[r²SCAN] InPd3Mn2 [Cmmm, no. 65]: density of states at the Fermi energy = 0.30 per eV per atom
[rev-vdW-DF2] Ga3In5S8 [P3m1, no. 156]: electron effective mass m* = 0.15 m_0
[r2SCAN + spin-orbit coupling] RhNiFeTi [Pmmm, no. 47]: Ni orbital magnetic moment (spin quantization axis along b) = 0.022 μ_B
[r²SCAN] Ag2SiS3 [Cc, no. 9], uniaxial strain ∥ [010]: -3%: frequency of the lowest Γ-point optical mode (negative values denote imaginary frequencies) = 26.08 cm⁻¹, average electronic part of the relative permittivity = 6.290, direction-averaged n(0) = 2.508
[r2SCAN+rVV10] Fr2ScTe3 [Cmcm]: density of states at the Fermi energy including spin-orbit interaction = 0.09 per eV per atom
[r²SCAN] RuPuSb [P-62m, no. 189], 99Ru Mössbauer spectroscopy: average isomer shift relative to Ru metal = -0.34 mm/s
[r2SCAN, harmonic] Li2GeN2 [P21/c, no. 14]: frequency of the lowest-lying optic mode at the Brillouin-zone centre (r²SCAN, imaginary taken as negative) = 84 cm⁻¹, max. phonon frequency at q = 0 (r2SCAN, without NAC) = 779 cm⁻¹, lowest wavenumber of the cell-doubling phonons calculated with r2SCAN (negative if imaginary) = -84 cm⁻¹, largest imaginary phonon frequency (r2SCAN, given as negative, 0 if none) = -84 cm⁻¹, maximum phonon energy ħω_max (r²SCAN) = 835 cm⁻¹
[r2SCAN+U] WNpTlO6 [Cm, no. 8]: electron occupation of the 5f subshell per neptunium atom = 3.6, DOS-weighted average of E − E_VBM over occupied Np 5f states = -1.74 eV, electron occupation of the 5d subshell per tungsten atom = 2.9, DOS-weighted average of E − E_VBM over occupied W 5d states = -5.22 eV, electron occupation of the 2p subshell per oxygen atom = 4.7, DOS-weighted average of E − E_VBM over occupied O 2p states = -3.31 eV
[r2SCAN shifted to the HSE06 gap] CsCO2F [P21/m, no. 11]: index of refraction at 589 nm for light polarized 18° from the c-axis = 1.38, refractive index at 589 nm in a direction 38° from the a axis = 1.46, refractive index n along [010] at λ = 589 nm = 1.53
[PBE0] CuInTe2 [I-42d], on the r2SCAN+rVV10 structure: calculated smallest direct gap = 1.60 eV; vs experimental value: band gap = 1.06 eV
[r²SCAN] Ga4Pt2YGd [Amm2, no. 38]: nearest-neighbour Ga–Ga distance = 2.60 Å, closest Pt–Ga contact distance = 2.63 Å, closest Gd–Pt contact distance = 2.93 Å, closest Y–Pt contact distance = 2.94 Å
[r2SCAN+rVV10] PmLaK2Te4 [P2/m, no. 10]: energy separation ΔE to the next valence band = 0.00 eV
[r²SCAN] AlLa2Ge [P21/m, no. 11]: La 5d projected DOS at the Fermi level (states/eV per La atom) = 0.54, La 4f projected DOS at the Fermi level (states/eV per La atom) = 0.045, Al 3p projected DOS at the Fermi level (states/eV per Al atom) = 0.12, Ge 4s projected DOS at the Fermi level (states/eV per Ge atom) = 0.005, Ge 4p projected DOS at the Fermi level (states/eV per Ge atom) = 0.092
[r²SCAN] RuCrV [Amm2, no. 38]: density of states at the Fermi energy = 0.68 per eV per atom
[SCAN] SnRuTaLi [F-43m, no. 216]: hole effective mass (harmonic mean over directions) = 0.583 m_0
[r²SCAN] monoclinic Mo2ZrO8 [C2/c, no. 15], temp. 300 K: cutoff frequency for 50% of the phonon heat transport in 100 nm grains = 81 cm⁻¹, cutoff frequency for 90% of the phonon heat transport in 100 nm grains = 589 cm⁻¹
[HSE06] K2PtAs2 [Cmcm], (100) surface, 6.3 Å film: calculated band gap = 0.83 eV
[r²SCAN] Pd4MnCa2As3 [P-4m2, no. 115]: closest Pd–As contact distance = 2.42 Å, closest Mn–Pd contact distance = 2.59 Å, closest Ca–As contact distance = 3.14 Å
[r2SCAN+rVV10] K2NiC25NPF10 [P1, no. 1]: bulk elastic modulus = 80 GPa
[r²SCAN] Ru7Nb9O32 [Fmm2]: rigidity modulus = 97 GPa, Young's modulus E = 256 GPa
[r²SCAN] Cu6Au5In [Cmmm]: bulk elastic modulus = 146 GPa
[r²SCAN] V2IrB2 [Pnnm], neutral Ir vacancy, Ir-rich: formation enthalpy = 2.73 eV
[r2SCAN with HSE06 band edges] Cu2CdSiSe4 [Pmn21], In on Cd's site: FWHM at 300 K of the luminescence from hole capture by a centre of charge 0 = 0.33 eV
[LDA] Ba2SeH2 [P-3m1] (remark: without LO-TO splitting): ω_max(Γ) = 756 cm⁻¹
[HSE06] Ti2Mo8AlNi [P-1], at 3 GPa: mean atomic volume = 14.9 A^3/atom
[r²SCAN] ZnIrRuV [F-43m, no. 216]: closest Ir–Zn contact distance = 2.59 Å, closest Ru–Zn contact distance = 2.59 Å, closest V–Ru contact distance = 2.59 Å
[Boltzmann equation in r2SCAN+U] CaGaTiP3O12 [R3c, no. 161]: coherence fraction κC/κL at 300 K (r2SCAN+U, BTE) = 48.76 %, κL,max/κL,min at 300 K from the r²SCAN+U phonon BTE = 1.08, smallest principal value of the lattice thermal conductivity tensor at 300 K from the Boltzmann transport equation with r²SCAN+U = 1.57 W/mK, average phonon linewidth-to-frequency ratio at 300 K from the Boltzmann transport equation with r2SCAN+U = 4.76 %, average lattice thermal conductivity at 300 K (r2SCAN+U) = 1.66 W/mK
[r2SCAN shifted to the HSE06 gap] GaCs2H5 [I4mm, no. 107]: refractive index n (λ → ∞) = 1.73, ε∞ = 3.01, index of refraction n for 589 nm light = 1.79, Δn(λ → ∞) = 0.073, birefringence at 589 nm = 0.097, photon energy at which the direct absorption coefficient reaches 1 μm⁻¹ = 2.99 eV
[r²SCAN] Mg3CaSi4O12 [C2, no. 5]: bulk elastic modulus = 104 GPa
[DD-RSH-CAM] Be3CdS3Se [Pmm2, no. 25], uniaxial strain ∥ [100]: +3%: calculated lowest direct band-gap energy E_dir = 4.082 eV
[r2SCAN+rVV10] SnCa4Se5 [C2/m, no. 12]: electron occupation of the 5s subshell per tin atom = 1.9, DOS-weighted average of E − E_VBM over occupied Sn 5s states = -5.16 eV, electron occupation of the 5p subshell per tin atom = 1.7, electron occupation of the 4p subshell per selenium atom = 5.2, DOS-weighted average of E − E_VBM over occupied Se 4p states = -2.22 eV
[r²SCAN] La2Rh4AuSn3 [P-4m2]: unscreened free-carrier plasma energy ħω_p = 3.43 eV, minimum unscreened plasma energy over polarizations = 2.37 eV, ħω of the lowest plasmon = 12.13 eV, Q_LSP (−ε′/ε″) at 633 nm = 0.11, solar absorptivity of the opaque material = 42 %, visible transmittance T_vis at a film thickness of 10 nm = 27 %